At the r2SCAN+rVV10 level, CrLaSe3 (Pnma) shows a largest atomic moment of 2.89 μB, a magnetisation of 0.00 T and a lead of parallel spins over the best other order of -3 meV per magnetic atom.
At the HSE06+D3 level, BrCu2Se (I-42d) shows a largest atomic moment of 0.25 μB and a magnetisation of 0.13 T.
At the r2SCAN meta-GGA level, Co16InSi15 (Fm-3m) shows a largest atomic moment of 0.96 μB, a magnetisation of 0.49 T, a size of the spin polarisation at Fermi level of 11 % and a lead of parallel spins over the best other order of 59 meV per magnetic atom.
According to r2SCAN meta-GGA, Co3MnSi4 (R3) has a largest atomic moment of 0.61 μB, a magnetisation of 0.27 T, a size of the spin polarisation at Fermi level of 41 % and a lead of parallel spins over the best other order of 26 meV per magnetic atom.
At the r2SCAN meta-GGA level, BaRu2O5 (P-1) shows a largest atomic moment of 0.89 μB and a magnetisation of 0.00 T.
When LiNiO4P (Pnma) is measured, the ordered moment is 2.2 μB (for Ni, give or take 0.2, at 5 K, by neutron diffraction, on a single crystal). At the r2SCAN+U level, LiNiO4P (Cc) shows a largest atomic moment of 1.69 μB, a magnetisation of 0.00 T and a lead of parallel spins over the best other order of -4.7 meV per magnetic atom.
According to r2SCAN meta-GGA, Cr3Mn8Si8 (Pnma) has a largest atomic moment of 3.09 μB, a magnetisation of 0.00 T, a size of the spin polarisation at Fermi level of 0.00 % and a lead of parallel spins over the best other order of -11 meV per magnetic atom.
According to r2SCAN meta-GGA, BaBiCuF7 (P21/c) has a largest atomic moment of 0.75 μB, a magnetisation of 0.00 T and a lead of parallel spins over the best other order of -1 meV per magnetic atom.